Simulation summary

PBEsol gives wurtzite aluminum nitride (+1% (0001) biaxial strain) a (0001) out-of-plane strain of -0.611 %.

Boltzmann equation in PET-OMAD (on a structure that the potential relaxed and DFT didn't) predicts that marcasite-type osmium diphosphide (temperature: 300) has an average phonon thermal conductivity at 300 K from Boltzmann transport with an ML potential of 34.90 W/m-K, a lattice thermal conductivity along the most conductive direction at 300 K from the Boltzmann transport equation with a machine-learned potential of 40.30 W/m-K, a LTC in the most thermally resistive direction at 300 K from the phonon Boltzmann equation with MLIP force constants of 28.7 W/m-K, a lattice thermal conductivity anisotropy ratio κ_max/κ_min at 300 K (BTE, machine-learned potential) of 1.41, a Tr(κ_L)/3 of the isotope-pure crystal at 300 K from the phonon Boltzmann equation with an ML interatomic potential of 35.40 W/m-K and a MLIP-BTE average phonon linewidth normalized by frequency at 300 K of 0.6 %.

PBE predicts that the rubidium neptunium oxide RbNpO4 [Amm2, #38] has a magnetization M of 0.00 μB/atom.

r²SCAN predicts that yttrium nickel borocarbide [I4/mmm, #139] has a volumetric mass density of 6.18 g/cm3, an energy of cohesion of 6.13 eV per atom and a DOS(E_F) of 0.55 per eV per atom.

r²SCAN gives Ir6GeP2 [I4/mmm] a V/N of 14.7 Å³ per atom.

PET-OMAD-S (machine-learned potential) predicts that anti-CdCl2-type caesium oxide (pressurized to 3 GPa) (remark: without LO-TO splitting) has a highest Γ-point phonon frequency of 293 1/cm.

PBEsol predicts that La2PdPtGe4Si2 [P4mm] has a volumetric mass density of 8.05 g/cm3 and a DOS(E_F) of 0.27 per eV per atom.

Experimentally, BaFI (P4/nmm) has a static permittivity of 8.8. PBE predicts that matlockite-type BaFI [P4/nmm] has a static dielectric constant ε_0 of 10.5.